First-principles data

Q: What does PET-MAD-S 1.6 (machine-learned potential) give for GaCu3 [Pm-3m]?
A: The lowest ω_opt(Γ) (< 0 if imaginary) is 166.1 cm^-1.

Task: estimate the AM05 result for Ni3Al (trinickel aluminide) [Fm-3m].
Answer: N(E) within ~0.2 eV of EF 0.738 states/eV per atom and average Fermi velocity 2.916 10⁵ m/s

Task: estimate the GGA-PBEsol result for AlIn3N2As2 [P3m1].
Answer: cell volume per atom 20 Å^3/atom

Q: What does r²SCAN+rVV10 give for Sc4SeS5 [Pmmm]?
A: The net magnetic moment μ is 0.0 Bohr magnetons per atom.

Q: What does TASK give for CdNa4As2 [R-3m]?
A: The harmonic mean of the directional hole effective masses is 0.993 m₀.

Task: estimate the r²SCAN result for Rb2O2H2SeCl4 [Cmc21].
Answer: principal component of the electric field gradient at the rubidium site -1.18 ×10²¹ V/m², quadrupole asymmetry parameter for rubidium 0.59, magnitude of the Rb quadrupole coupling constant 3.80 MHz, max. NQR freq. (Rb) 2.01 MHz, principal component of the electric field gradient at the selenium site -31.8 ×10²¹ V/m² and quadrupole asymmetry parameter for selenium 0.01

Q: What does r²SCAN with spin–orbit coupling give for positive charge carriers (holes) in half-Heusler RhThSb (remark: The undoped crystal's own electrons and holes change the coefficient by 10 μV/K or more up to 10¹⁹ per cm³ at 900 K, and the second set's often at heavier doping and lower temperature too. Those values hang on the gap, and on giving electrons and holes the same relaxation time. HSE06 gives these bands a gap of 1.15 eV)?
A: The thermopower at 300 K for a doping level of 1e+18 cm⁻³ is 557 μV K⁻¹, the thermopower at 300 K for a doping level of 1e+19 cm⁻³ is 364 μV K⁻¹, the thermopower at 300 K for a doping level of 1e+20 cm⁻³ is 194 μV K⁻¹ and the thermopower at 300 K for a doping level of 1e+21 cm⁻³ is 84 μV K⁻¹.

Measurements on HgTlCl3 (Pnma) find a = 9.16, b = 4.355, c = 14.04 Å (powder X-ray diffraction, on the paper's own axes).
Q: What does GGA-PBE give for HgTlCl3 [Pnma] (remark: it relaxed far from the starting structure)?
A: The cell length a is 10.109 Å, the unit cell dimension b is 4.541 Å and the length of lattice vector c is 14.307 Å.